Calculations on Cu3Au-type Ni3Pt (+1% biaxial strain in the (110) plane) with AM05 yield a DOS near EF (about ±0.2 eV) of 1.717 states/eV per atom, a mean Fermi velocity ⟨vF⟩ of 2.458 10⁵ m/s, a spin polarisation of the electronic states near the Fermi level of -63.90 % and a largest local spin magnetic moment μ_spin of 0.664 μB.
With PBEsol, we obtain for orthorhombic Mg2CdSTe2 (No. 21) (remark: without LO-TO splitting) a maximum zone-center phonon frequency (no LO-TO splitting) of 300 cm⁻¹.
With HSE06, we obtain for S on O's site next to Zr on Si's site in α-quartz SiO2 (P3221) a (0/+) charge transition level above the VBM of 2.22 eV, a (0/+) charge transition level below the CBM of 5.57 eV, a (−/0) charge transition level above the VBM of 7.06 eV and a (−/0) charge transition level below the CBM of 0.73 eV.
With r2SCAN+U+rVV10, we obtain for orthorhombic TiAsO3 (No. 25) a theoretical density of 4.60 g/cm^3, an energy above the convex hull of competing phases of 163 meV per atom and a DOS(EF) of 0.06 per eV per atom.
Calculations on tetragonal TiSi3C4 (No. 115) (at 16 GPa) with DD-r2SCANH yield a calculated Eg of 1.86 eV.
Calculations on a vacancy on the magnesium sublattice in cubic magnesium phosphide (No. 206) (in the growth that favours it most) with r2SCAN with HSE06 band edges (remark: further charges may be stable) yield a formation energy at the VBM for charge state -2 of 4.70 eV.
With HSE06+D3(BJ), we obtain for monoclinic TaHfS2Se2 (No. 12) (-2.25% biaxial strain in the (100) plane) a calculated Eg of 0.00 eV.
When Y (P63/mmc) is measured, the density is 4.48 g/cm³ (hcp, 293 K) and a = 3.64, c = 5.744 Å (hcp). Calculations on alpha-yttrium with r2SCAN yield a theoretical density of 4.402 g/cm^3, a mean NN distance of 3.558 angstrom, a unit-cell edge length a of 3.685 angstrom, a c-axis length of 5.703 angstrom and an average distance from Y to its 12 nearest neighbors of 3.621 angstrom.
With r2SCAN, we obtain for tetragonal InCuGeS4 (No. 82) a maximum Pockels coefficient r_max of 5.54 pm/V, a largest EO figure of merit n³r of 95.3 pm/V and a maximum n³r/ε with ε along the applied field of 10.2 pm/V.
With r2SCAN shifted to the HSE06 gap, we obtain for hexagonal La3LiGeS7 (No. 173) a refractive index for 589 nm light polarised normal to the c axis of 2.65 and a real part of the refractive index for E ∥ c at 589 nm of 2.64.
Calculations on tetragonal AlCu7La2 (No. 115) with r2SCAN yield a La 5d PDOS at EF (states/eV/La atom) of 0.87, a La 4f PDOS at EF (states/eV/La atom) of 0.10, a Cu 3d PDOS at EF (states/eV/Cu atom) of 0.089 and an Al 3p PDOS at EF (states/eV/Al atom) of 0.81.
With HISS, we obtain for La4Zn4InSn3 (Pm) a DOS near EF (about ±0.4 eV) of 0.418 states/eV per atom.
Calculations on tetragonal TaBa2O4 (No. 139) with r2SCAN yield a shear modulus μ of 57 GPa and an elastic modulus of 149 GPa.
With HSE06, we obtain for cubic Pb4IrCo3Nb4 (No. 215) a Debye temperature (elastic) of 301.4 K.
Calculations on cubic Ga4As3N (No. 215) with r2SCAN yield a magnetization M of 0.00 μ_B/atom.
Measurements on ZrSiO4 (I41/amd) find a band gap of 7.1 eV (estimate from synchrotron-excited luminescence spectra). With QSGW, we obtain for ZrSiO4 (Cmmm) a calculated Eg of 4.44 eV.
With r2SCAN+rVV10 with HSE06 band edges, we obtain for a nitrogen substitutional on oxygen in monoclinic bismuth oxyselenide (No. 15) (remark: further charges may be stable) an emission FWHM at 300 K for electron capture in charge state 0 of 0.39 eV.
Calculations on orthorhombic Hf2ScN2 (No. 71) with r2SCAN yield an abs. cross section per particle volume (small sphere in water, 400–700 nm) of 18 μm²/μm³ and an abs. cross section per particle volume (small sphere in water, 700–1350 nm) of 9.1 μm²/μm³.
Calculations on the (0001) surface of HfNbMn4 (P63mc) with r2SCAN yield a surface energy of 2.44 J m⁻².
Calculations on orthorhombic AlWSe3S (No. 38) with SOGGA yield a ΔHf of -0.36 eV/atom.
With r2SCAN, we obtain for Ca5In3 (I4/mcm) a saturation magnetization of 0.003 T and a spin polarisation at the Fermi level of -7 %.
Calculations on LaRuAl (Pnma) with r2SCAN yield a ρλ product along the least favorable axis of 37.8 ×10⁻¹⁶ Ω m².
With r2SCAN with HSE06 band edges, we obtain for a vacancy on the aluminum sublattice in tetragonal AlInP2 (No. 115) (in the growth that favours it most) a formation energy at the VBM for charge state +3 of 1.29 eV, a formation energy at the VBM for charge state +2 of 1.71 eV, a formation energy at the VBM for charge state +1 of 1.81 eV, a formation energy at the VBM for charge state 0 of 3.33 eV, a formation energy at the VBM for charge state -1 of 4.49 eV and a formation energy at the VBM for charge state -2 of 5.52 eV.
With HSE06, we obtain for cubic gold(I) sulfide (No. 224) (+1.6% uniaxial strain along [111]) a calculated Eg of 3.00 eV.